Computed values

Calculations on beta-cobalt tetraborate with r²SCAN+U yield a C11 of 466 GPa, a C12 of 160 GPa, a C13 of 143 GPa, a C22 of 354 GPa, a C23 of 121 GPa and a C33 of 458 GPa.

Calculations on Sr3AlHO4 [I4/mcm] with DD-r²SCANH with spin-orbit coupling yield a calculated Eg of 7.47 eV.

With r²SCAN+rVV10 shifted to the HSE06 gap, we obtain for Tl4InSbCl12 [P4/mmm] a no(589 nm) of 2.08 and a refractive index nc at 589 nm of 2.12.

Calculations on lithium fluoride (structure from r2SCAN relaxation) with r²SCAN with independent particles and r²SCAN's gap, at 589 nm yield a n of 1.41 and a birefringence Δn of 0.000. In the lab, it shows a refractive index of 1.394.

Calculations on the (0001) surface plane of La3Ni13B2 [P6/mmm] (terminated by 2 Ni over La and, on the other side, terminated by 3 Ni over LaB2) with DFT (r2SCAN) yield a mean E_surf of 1.72 J/m² and an azimuthally averaged mean surface stress (tensile > 0) of 1.2 N/m.

With DFT (r2SCAN), we obtain for InRuSbO6 [P4_2nm] a number of electrons in occupied 5s states per In atom of 0.5, a barycentre of the filled part of the In 5s band referenced to the valence band edge Ev of -6.32 eV, a number of electrons in occupied 5p states per In atom of 0.7, a barycentre of the filled part of the In 5p band referenced to the valence band edge Ev of -4.82 eV, a number of electrons in occupied 4d states per Ru atom of 5.8 and a barycentre of the filled part of the Ru 4d band referenced to the valence band edge Ev of -3.29 eV.

With r²SCAN+U, we obtain for a neutral vacant O site (Va_O) in trivanadium heptaoxide [C2/c] (8f position, fractional coordinates 0.1, 0.24, 0.59, oxygen-rich environment) a total moment difference (final − initial) of 2 Bohr magnetons.

Calculations on SrCaAuAl [Amm2] with MS-PBEl (remark: doubtful: it includes the strain energy of another functional's geometry) yield an E_f of -0.48 eV/atom.

Calculations on the (0 1 0) surface plane of TiVO4 [P2_1/c] (terminated by 2 O over TiV) with r²SCAN+U yield a site-projected magnetic moment of the outermost V atoms of 0.70 Bohr magnetons.

With r²SCAN+DMFT at 600 K with a fixed double counting, we obtain for Co2Rh [Fd-3m] a magnetic-ion character at the poorer band edge in DMFT, set to 0 if gapless or if a wide band determines the gap of 0.00 %.

Calculations on PuNTe [P4/nmm] with HSE06+D3(BJ) yield a magnetic moment of 1.16 μ_B/atom.

Calculations on S at the Po position (SPo) (site 2 of 2) in Cs3PoSe [P-6] (1/6 substitution) with DFT (r2SCAN) yield a substitutional energy of 0.00 eV.

With r²SCAN+rVV10, we obtain for C17H13FN2OS [P-1] a ΔE_hull of 225 meV per atom, a cohesive energy of 5.20 eV/atom and a density of 1.54 g/cm³.

With r²SCAN+U, we obtain for Na2CeNpCl8 [P-1] a valence band effective density of states Nv at room temperature of 8.7e+20 cm⁻³, a ΔE to next VB (same spin) of 0.12 eV and a depth of the opposite-spin valence-band top below the VBM of 2.53 eV.

Calculations on Ti3V3N [Fd-3m] with DFT (r2SCAN) yield a Vzz(Ti) of -3.35 ×10²¹ V/m², a η of the EFG at Ti of 0.41, a Ti quadrupolar coupling constant CQ (absolute value) of 20.0 MHz, a highest-frequency Ti NQR line of 4.22 MHz, a Vzz(N) of 0.19 ×10²¹ V/m² and a η of the EFG at N of 0.00.

Calculations on Sr2Sc2O5 [C2/m] with r²SCAN shifted to the HSE06 gap yield a refractive index along the b axis at 589 nm of 1.91, a principal refractive index at 589 nm (55° from a) of 1.91 and a n(589 nm) at 31° from c of 1.98.

With DFT (r2SCAN), we obtain for Sr2NiZn4Ga3 [P-4m2] a σ_abs/V for a small spherical nanoparticle in water at λ = 400–700 nm of 20 μm²/μm³ and a σ_abs/V for a small spherical nanoparticle in water at λ = 700–1350 nm of 5.2 μm²/μm³.

With r²SCAN + spin-orbit coupling, we obtain for Ag2BO2F [Cmcm] an intrinsic thermopower at 900 K with a scattering rate proportional to the density of states of -832 μV K⁻¹.

Calculations on CsSrSbCl6 [P312] with r²SCAN+rVV10 yield an electron band mass of 1.40 mₑ.

With DFT (r2SCAN), we obtain for WIr2Al8 [Immm] a log-log slope of magnetic moment versus volume of 0.79 and a bulk modulus (K) of 163 GPa.

Calculations on a neutral vacant Ru site (VRu) in NbMo2RuN4 [P3m1] (32-atom supercell, referenced to the pure elements) with revTPSS (remark: doubtful: it includes the strain energy of another functional's geometry) yield a defect formation enthalpy ΔHf of -1.88 eV.

Calculations on Na2Cu(AsO4)(CO3) [P2_1/m] with DFT (r2SCAN) yield a maximum spin moment within an atomic sphere of 0.97 Bohr magnetons.

Calculations on Mg2Sc6CO [Fm-3m] with DFT (r2SCAN) yield a density of states N(E) averaged over approximately EF ± 0.4 eV of 0.786 states/eV per atom.

Calculations on AgAl [P4_2/mmc] with EAM (force field) (remark: doubtful: it relaxed to a cell whose proportions differ from the given one's by over 8%) yield a volume per atom of 16.7 Å^3/atom. In the lab, AgAl (R-3m) shows a volume of 17.18 Å³/atom (diffraction).